Computed values

Cs2Sb2OF10 (P2/c)
functional: r2SCAN
number of 5p electrons per cesium atom in filled states: 6.0
centre of gravity of the occupied Cs 5p states with respect to the top of the valence band: -4.29 eV
number of 5s electrons per antimony atom in filled states: 0.6
centre of gravity of the occupied Sb 5s states with respect to the top of the valence band: -7.41 eV
number of 5p electrons per antimony atom in filled states: 0.9
centre of gravity of the occupied Sb 5p states with respect to the top of the valence band: -4.15 eV

MgLa2Al (Fm-3m), on the lattice of MgY2Al
functional: r2SCAN
density of states within about 0.2 eV of the Fermi energy: 0.665 states/eV per atom
⟨vF⟩: 3.416 10⁵ m/s

LaS in contact with c-BN(110)
functional: r2SCAN
interfacial energy σ: 3.18 J m-2

FeIrO4 (I41md)
functional: r2SCAN+U
ΔHf: -1.24 eV per atom

Sr2CaS3 (P-3m1), holes
functional: r2SCAN + SOC
max. power factor/τ (T = 300 K): 9.5 ×10¹⁰ W/(m K² s)
max. power factor/τ (T = 900 K): 44 ×10¹⁰ W/(m K² s)

BaSbSe2F (P-1), n-type carriers
functional: HSE06 + SOC
maximum power factor divided by relaxation time at 300 K with a Seebeck coefficient magnitude of at least 100 μV/K: 6.1 ×10¹⁰ W/(m K² s)
maximum power factor divided by relaxation time at 600 K with a Seebeck coefficient magnitude of at least 100 μV/K: 25 ×10¹⁰ W/(m K² s)

BaSrZn2O2Se2 (P3m1), interstitial hydrogen atom, Δμ at the growth limit of lowest defect ΔHf
functional: r2SCAN with HSE06 band edges
defect formation energy of the +1 charge state for EF at the valence band edge: -0.80 eV
defect formation energy of the -1 charge state for EF at the valence band edge: 4.12 eV

La4IrSn8 (Pmm2)
functional: r2SCAN
density of states at the Fermi level: 0.51 per eV per atom

CaPt5Ga2 (Immm)
functional: r2SCAN
EFG Vzz (Ca): 1.56 ×10²¹ V/m²
(Vxx − Vyy)/Vzz at the Ca site: 0.18
Ca NQCC (absolute value): 1.54 MHz
highest Ca NQR frequency: 0.329 MHz
EFG Vzz (Ga): -6.88 ×10²¹ V/m²
(Vxx − Vyy)/Vzz at the Ga site: 0.93

LiV2(PO4)(P2O7) (C2)
functional: r2SCAN+U
onset of opposite-spin states below the top of the valence band: 1.74 eV
spin splitting between the conduction band edges: 1.30 eV

C3S8 (P-1), at 1.5 GPa
functional: PET-OMat-S+D3(BJ) (machine-learned potential)
volume: 18.1 Å³/atom
observed: C3S8 (P-1) at ambient pressure: volume 20.98 Å³/atom (diffraction)

CaNi4P2 (R-3m)
functional: r2SCAN
unscreened Drude plasma energy: 4.58 eV
lowest principal unscreened plasma frequency: 1.50 eV
lowest-energy plasmon: 17.06 eV
−ε1/ε2 at 633 nm: 0.24
solar energy absorption of an opaque layer: 42 %
daylight transmittance of a 10 nm film: 37 %

Sr4Au5Zn2 (P2/m)
functional: r2SCAN
EFG Vzz (Zn): 6.25 ×10²¹ V/m²
(Vxx − Vyy)/Vzz at the Zn site: 0.21
Zn NQCC (absolute value): 18.4 MHz
highest Zn NQR frequency: 5.48 MHz

Rb2Zn2SbAs (P-6m2)
functional: r2SCAN+rVV10
interband transition threshold: 0.75 eV
solar energy absorption of an opaque layer: 70 %
daylight transmittance of a 10 nm film: 46 %
width of the energy range where the principal components of Re ε differ in sign: 0.00 eV
mean interband ε″ (800–2500 nm): 1.9

α-quartz GeO2 (P3121), F on O's site next to F on O's site
functional: r2SCAN
lowest energy found at a separation of 3.93 Å relative to the nearest-neighbor pair (charge state +2): 0.16 eV

Cs2PaSe3 (Cmcm)
functional: r2SCAN+rVV10
ΔHf: -1.55 eV per atom

BaAuIn2Ga (I4mm)
functional: r2SCAN
ΔHf: -0.62 eV per atom

hexagonal Mg(10-10)/monoclinic Bi2In4S9(101) junction
functional: r2SCAN+rVV10
remark: this method failed a lab check: work of separation
work of separation: 1.33 J m-2

LiMgAuSn (F-43m), n-type carriers
functional: r2SCAN + SOC
remark: The undoped crystal's own electrons and holes change the coefficient by 10 μV/K or more up to 10²¹ per cm³ at 300 K, up to 10²¹ at 600 K and up to 10²¹ at 900 K, and the second set's often at heavier doping and lower temperature too. Those values hang on the overlap, and on giving electrons and holes the same relaxation time. r2SCAN can close a real gap. HSE06 gives these bands no gap
thermopower at 300 K for a doping level of 1e+18 cm⁻³: 0 μV/K
thermopower at 300 K for a doping level of 1e+19 cm⁻³: 0 μV/K
thermopower at 300 K for a doping level of 1e+20 cm⁻³: 0 μV/K
thermopower at 300 K for a doping level of 1e+21 cm⁻³: -1 μV/K

Tl3Pu2VS6 (C2/m)
functional: r2SCAN
mean Bader basin volume V_Bader of Tl: 29.5 Å³
mean Bader basin volume V_Bader of Pu: 20.2 Å³
mean Bader basin volume V_Bader of V: 11.0 Å³
mean Bader basin volume V_Bader of S: 27.0 Å³

wurtzite BeO, interstitial hydrogen atom complexed with a vacancy on the oxygen sublattice
functional: HSE06
remark: the atom fills the vacancy
spin magnetic moment in the +1 charge state: 0 Bohr magnetons

Nb4W3 (010) surface (Cm), thickness t = 6.4 Å
functional: r2SCAN
specific surface energy: 3.32 J m-2

YNiF5 (C2/c)
functional: r2SCAN+U
net magnetization: 0.00 μB per atom

graphite (C) (P63/mmc), +3% shear strain between [11-20] and [0001]
functional: HSE06
computed band gap: 0.00 eV
observed: unstrained C (graphite, P63/mmc): band gap 0.0 eV (0 K)